At the DFT (r2SCAN) level, Na4RuN3 in Cc, #9 shows a Néel temperature of 5.4 K, a mean-field estimate of the ordering temperature of 11 K and a Θ_CW of -4.6 K.

According to DFT (r2SCAN), Ac2CuO4 in I4/mmm, #139 has a Néel temperature of 239 K, a mean-field estimate of the ordering temperature of 449 K, a Θ_CW of -218 K, a total magnon bandwidth W_mag of 477 meV and a maximum magnon velocity of 160 km s⁻¹.

At the r2SCAN+rVV10 level, CrPSe3S in C2/m shows a Néel temperature of 18 K, a mean-field estimate of the ordering temperature of 103 K, a Θ_CW of 103 K and a total magnon bandwidth W_mag of 38 meV.

At the DFT (r2SCAN) level, Zr2VAg in P4/mmm, #123 shows a Néel temperature of 184 K, a mean-field estimate of the ordering temperature of 259 K, a total magnon bandwidth W_mag of 165 meV and a maximum magnon velocity of 21 km s⁻¹.

At the DFT (r2SCAN) level, V3WMn2 in P4/mmm, #123 (remark: may be wrong, to judge by measurements) shows a Néel temperature of 2110 K, a mean-field estimate of the ordering temperature of 3190 K, a Θ_CW of -5320 K, a total magnon bandwidth W_mag of 884 meV, a maximum magnon velocity of 210 km s⁻¹ and a spin-wave velocity along the slowest direction of 150 km s⁻¹.

According to r2SCAN+rVV10, Na2CdIrCl8 in P2/m, #10 has a Néel temperature of 9.9 K, a mean-field estimate of the ordering temperature of 36 K, a Θ_CW of -28 K, a total magnon bandwidth W_mag of 21 meV and a maximum magnon velocity of 17 km s⁻¹.

At the r2SCAN+U level, MnSb4O12 in P1, #1 shows a Néel temperature of 2.5 K, a mean-field estimate of the ordering temperature of 5.7 K, a Θ_CW of -6.9 K, a total magnon bandwidth W_mag of 1.1 meV, a maximum magnon velocity of 0.65 km s⁻¹ and a spin-wave velocity along the slowest direction of 0.08 km s⁻¹.

According to r2SCAN+U, CoCO3 in Pnma has a Néel temperature of 39 K, a mean-field estimate of the ordering temperature of 60 K, a Θ_CW of -52 K, a total magnon bandwidth W_mag of 11 meV, a maximum magnon velocity of 5.6 km s⁻¹ and a spin-wave velocity along the slowest direction of 2.1 km s⁻¹. As measured, CoCO3 (R-3c) has a Néel temperature of 18 K and a Curie-Weiss temperature of -52 K.

According to r2SCAN+U, Bi2NiSnO6 in P21/c has a Néel temperature of 4.3 K, a mean-field estimate of the ordering temperature of 8.4 K, a Θ_CW of -21 K, a total magnon bandwidth W_mag of 3.8 meV, a maximum magnon velocity of 2.3 km s⁻¹ and a spin-wave velocity along the slowest direction of 0.45 km s⁻¹.

At the r2SCAN+U level, MgFeSnO4 in Imma, #74 shows a Néel temperature of 18 K, a mean-field estimate of the ordering temperature of 31 K, a Θ_CW of -42 K, a total magnon bandwidth W_mag of 4.5 meV, a maximum magnon velocity of 1.8 km s⁻¹ and a spin-wave velocity along the slowest direction of 0.94 km s⁻¹.

According to r2SCAN+U, Ag(VO)2(PO4)2 in P21/c has a Néel temperature of 2.1 K, a mean-field estimate of the ordering temperature of 9.9 K and a Θ_CW of -8.9 K.

At the r2SCAN+U level, Ba3Cu2O4Cl2 in Pmma, #51 shows a Néel temperature of 18 K, a mean-field estimate of the ordering temperature of 71 K, a Θ_CW of 63 K, a total magnon bandwidth W_mag of 76 meV, a maximum magnon velocity of 1.8 km s⁻¹ and a spin-wave velocity along the slowest direction of 1.2 km s⁻¹. Experiment gives it a Néel temperature of 20 K (roughly, by magnetisation measurements) and a Curie-Weiss temperature of 21 K (single crystal, same for all three axes within error, magnetic susceptibility).

At the DFT (r2SCAN) level, ZrTaCo2 in P2_1/m, #11 (remark: The state that began with all its spins parallel has moments of quite other sizes, and lies 28 meV per spin above this order in r2SCAN, which is far less than in the model. So its spins don't follow the model, and none of these values can be relied on) shows a Néel temperature of 275 K, a mean-field estimate of the ordering temperature of 366 K, a total magnon bandwidth W_mag of 548 meV and a maximum magnon velocity of 160 km s⁻¹.

At the DFT (r2SCAN) level, BiAlCrO6 in P4_2nm, #102 shows a Néel temperature of 25 K, a mean-field estimate of the ordering temperature of 39 K, a Θ_CW of -77 K, a total magnon bandwidth W_mag of 13 meV, a maximum magnon velocity of 6.9 km s⁻¹ and a spin-wave velocity along the slowest direction of 3.6 km s⁻¹.

According to DFT (r2SCAN), YIrO4 in P2_1/c, #14 has a Néel temperature of 244 K, a mean-field estimate of the ordering temperature of 470 K, a Θ_CW of 189 K, a total magnon bandwidth W_mag of 265 meV, a maximum magnon velocity of 29 km s⁻¹ and a spin-wave velocity along the slowest direction of 14 km s⁻¹.

According to r2SCAN+U, ScTiV2O6 in R3, #146 has a Néel temperature of 78 K, a mean-field estimate of the ordering temperature of 131 K, a Θ_CW of 39 K, a total magnon bandwidth W_mag of 68 meV, a maximum magnon velocity of 4.9 km s⁻¹ and a spin-wave velocity along the slowest direction of 3.6 km s⁻¹.

According to r2SCAN+U, CsFeF4 in Pmma, #51 has a Néel temperature of 183 K, a mean-field estimate of the ordering temperature of 383 K, a Θ_CW of -393 K, a total magnon bandwidth W_mag of 39 meV, a maximum magnon velocity of 17 km s⁻¹ and a spin-wave velocity along the slowest direction of 2.8 km s⁻¹. In the lab, CsFeF4 (P4/nmm) shows a Néel temperature of 160 K. In the lab, CsFeF4 (α) shows a Curie-Weiss temperature of -390 K (high-temperature fit).

At the r2SCAN+U level, RaCoF4 in P2_1, #4 shows a Néel temperature of 35 K, a mean-field estimate of the ordering temperature of 85 K and a Θ_CW of -88 K.

At the r2SCAN+U level, Rb4SrMn3F12 in Im-3m shows a Néel temperature of 41 K, a mean-field estimate of the ordering temperature of 65 K, a Θ_CW of -67 K, a total magnon bandwidth W_mag of 6.7 meV and a maximum magnon velocity of 2.6 km s⁻¹.

At the DFT (r2SCAN) level, SrCo2Al3 in Cmcm, #63 (remark: With all its spins parallel, the crystal lies 31 meV per spin above this order in r2SCAN, which is far more than in the model. So its spins don't follow the model, and none of these values can be relied on) shows a Néel temperature of 349 K, a mean-field estimate of the ordering temperature of 857 K, a Θ_CW of 753 K, a total magnon bandwidth W_mag of 718 meV and a maximum magnon velocity of 35 km s⁻¹.

According to DFT (r2SCAN), VMnAl in P3m1, #156 has a Néel temperature of 1830 K, a mean-field estimate of the ordering temperature of 2700 K and a total magnon bandwidth W_mag of 865 meV.

According to r2SCAN+U, LiCrCl4 in Imma, #74 has a Néel temperature of 14 K, a mean-field estimate of the ordering temperature of 49 K, a Θ_CW of 43 K, a total magnon bandwidth W_mag of 18 meV, a maximum magnon velocity of 0.91 km s⁻¹ and a spin-wave velocity along the slowest direction of 0.26 km s⁻¹.

According to r2SCAN+U, AgCoPO4 in I-4, #82 has a Néel temperature of 1.9 K, a mean-field estimate of the ordering temperature of 2.6 K, a Θ_CW of -3.0 K, a total magnon bandwidth W_mag of 0.48 meV, a maximum magnon velocity of 0.27 km s⁻¹ and a spin-wave velocity along the slowest direction of 0.16 km s⁻¹.

According to DFT (r2SCAN), RbCoO2 in I-42d, #122 has a Néel temperature of 786 K, a mean-field estimate of the ordering temperature of 1200 K, a total magnon bandwidth W_mag of 185 meV and a maximum magnon velocity of 60 km s⁻¹.